Calculated properties

| compound | symmetry | system | functional | remark | highest zone-center phonon frequency [cm⁻¹] | measured |
|---|---|---|---|---|---|---|
| Mg3FeO4 | Pm-3m | - | r2SCAN+U | without LO-TO splitting | 544 | - |
| Mn4Pd8MgGaBi2 | C2/m | - | r²SCAN | without LO-TO splitting | 283 | - |
| tetragonal Zr2Al | I4/mcm, #140 | +4.5% uniaxial strain along [100], other dimensions held | HSE | without LO-TO splitting | 360 | - |
| LiHfRhGe | F-43m | - | r²SCAN | without LO-TO splitting | 409 | - |
| tetragonal TlCuF3 | I4/mcm, #140 | - | SevenNet-l3i5 (machine-learned potential) | without LO-TO splitting | 427 | - |
| tetragonal ordered ZnSe0.5Te0.5 | I-42d, #122 | - | r²SCAN | without LO-TO splitting | 209 | - |
| tetragonal BaPt4Si4 | I4/m, #87 | - | GGA-PBEsol | without LO-TO splitting | 425 | - |
| trigonal YGa3Al2 | P-3m1, #164 | - | MACE-MPA-0 (machine-learned potential) | without LO-TO splitting | 242 | - |
| MgAl2O4 | Cmcm | +1% uniaxial strain along [001] | GGA-PBEsol | without LO-TO splitting | 771 | unstrained MgAl2O4 (cubic spinel, Fd-3m): highest zone-centre phonon = 782 cm⁻¹ (single crystal, Raman spectroscopy) |
| hexagonal Y5Mg | P-6m2, #187 | - | HSE | without LO-TO splitting | 206 | - |
| Co5Pd | P-3m1 | - | CHGNet 0.3.0 (machine-learned potential) | without LO-TO splitting | 237 | - |
| trigonal CuAsS | P-3m1, #164 | - | HSE | without LO-TO splitting | 451 | - |